hcp Ru (P63/mmc): calculated and measured properties

### Lattice constant c
| source | value | notes |
|---|---|---|
| BLYP | 4.351 Å | calculated |
| GGA-PBE | 4.291 Å | calculated |
| r2SCANh | 4.245 Å | calculated |
| vdW-DF-cx | 4.255 Å | calculated |
| RPBE | 4.311 Å | calculated |
| BEEF-vdW | 4.309 Å | calculated |
| GGA-PBEsol | 4.248 Å | calculated |
| r2SCAN+D4 | 4.255 Å | calculated |
| MS2 | 4.249 Å | calculated |
| HSE | 4.232 Å | calculated |
| r²SCAN | 4.265 Å | calculated |
| PBE+D3 | 4.262 Å | calculated |
| LDA | 4.222 Å | calculated |
| PBE0 | 4.23 Å | calculated |
| expt. | 4.281 Å | hcp (A3), 293 K |
| expt. | 4.28 Å | hcp, 298 K |
| expt. | 4.278 Å | powder, X-ray diffraction |

### C12
| source | value | notes |
|---|---|---|
| revTPSS | 206 GPa | calculated |
| HSE | 210 GPa | calculated |
| PBE0 | 202 GPa | calculated |
| AM05 | 201.4 GPa | calculated |
| PET-MAD-S 1.6 (machine-learned potential) | 158.7 GPa | calculated |
| GGA-PBEsol | 206.6 GPa | calculated |
| vdW-DF3-opt2 | 194 GPa | calculated |
| PET-OMat-S (machine-learned potential) | 171.6 GPa | calculated |
| BLYP | 158 GPa | calculated |
| LDA | 219 GPa | calculated |
| r²SCAN | 200 GPa | calculated |
| r2SCAN+rVV10 | 207 GPa | calculated |
| EAM (force field) | 324.8 GPa | calculated |
| GGA-PBE | 183 GPa | calculated |
| expt. | 188 GPa | hcp, 300 K |
| expt. | 187.8 GPa | hcp, single crystal, 298 K, adiabatic |

### Heat capacity at 300 K
| source | value | notes |
|---|---|---|
| PET-OMAD-S (machine-learned potential) | 23.18 J/(K mol Ru) | calculated |
| LDA | 23.71 J/(K mol Ru) | calculated |
| r²SCAN | 23.88 J/(K mol Ru) | calculated |
| GGA-PBEsol | 23.78 J/(K mol Ru) | calculated |
| expt. | 24.2 J/(mol K) | heat capacity, hcp, 293 K |
| expt. | 24.06 J/(mol K) | heat capacity, hcp, 298 K |
| expt. | 24.1 J/(mol K) | heat capacity, hcp, at 0 or 20 C, source inconsistent |
| expt. | 25 J/(mol K) | heat capacity, hcp, 293 K |

### Melting point
| source | value | notes |
|---|---|---|
| r²SCAN | 2471 K | calculated |
| GGA-PBEsol | 2700 K | calculated |
| expt. | 2310 °C, or 2583 K | cph |
| expt. | 2330 °C, or 2603 K | - |
| expt. | 2607 K | CRC Handbook value |

### Resistivity at 300 K
| source | value | notes |
|---|---|---|
| phonons alone in r2SCAN, at 300 K | 6.44 μΩ cm | calculated |
| expt. | 7.1 μΩ cm | 273 K |

### Lattice thermal conductivity at 300 K
| source | value | notes |
|---|---|---|
| r²SCAN | 57 W/(m K) | calculated |
| expt. | 1.17 W/(cm K), or 117 W/(m K) | thermal conductivity, hcp, 298 K |
| expt. | 116.3 W/(m K) | thermal conductivity |
| expt. | 120 W/(m K) | thermal conductivity |
| expt. | 112 W/(m K) | thermal conductivity, 298 K |

### Superconducting temperature
| source | value | notes |
|---|---|---|
| isotropic Eliashberg theory in r2SCAN | 1.4 K | calculated |
| expt. | 0.493 K | hcp |
| expt. | 0.49 K | hexagonal, zero magnetic field |
| expt. | 0.5 K | - |

### Cohesive energy
| source | value | notes |
|---|---|---|
| r²SCAN | 6.3 eV/atom | calculated |
| r2SCAN+rVV10 | 6.69 eV/atom | calculated |
| GGA-PBE | 6.76 eV/atom | calculated |
| expt. | 651 kJ/mol, or 6.75 eV per atom | atomisation enthalpy at 298 K |
| expt. | 640 kJ/mol, or 6.63 eV per atom | standard atomisation enthalpy |
| expt. | 6.615 eV per atom | - |

### Poisson's ratio
| source | value | notes |
|---|---|---|
| PET-OMAD-S (machine-learned potential) | 0.254 | calculated |
| revPBE+D3 | 0.236 | calculated |
| HSE | 0.238 | calculated |
| SCAN | 0.246 | calculated |
| PBE+D3 | 0.24 | calculated |
| PBE0 | 0.233 | calculated |
| HSEsol | 0.24 | calculated |
| r²SCAN | 0.247 | calculated |
| B3LYP | 0.241 | calculated |
| LDA | 0.247 | calculated |
| GGA-PBE | 0.242 | calculated |
| GGA-PBEsol | 0.244 | calculated |
| AM05 | 0.238 | calculated |
| MACE-MPA-0 (machine-learned potential) | 0.248 | calculated |
| expt. | 0.25 | hcp, 298 K, annealed |

### C44
| source | value | notes |
|---|---|---|
| HSE | 222 GPa | calculated |
| revTPSS | 209 GPa | calculated |
| LAK | 172 GPa | calculated |
| MS2 | 208 GPa | calculated |
| LDA | 211.7 GPa | calculated |
| r²SCAN | 198 GPa | calculated |
| vdW-DF-cx | 203 GPa | calculated |
| vdW-DF3-opt2 | 195 GPa | calculated |
| PBE0 | 229 GPa | calculated |
| RPBE | 178 GPa | calculated |
| GGA-PBE | 184.4 GPa | calculated |
| revPBE | 180 GPa | calculated |
| GGA-PBEsol | 206.5 GPa | calculated |
| r2SCAN0 | 240 GPa | calculated |
| expt. | 189.2 GPa | hexagonal, single crystal, 293 K, ultrasonic |
| expt. | 180.6 GPa | hcp, single crystal, 298 K, adiabatic |
| expt. | 181 GPa | - |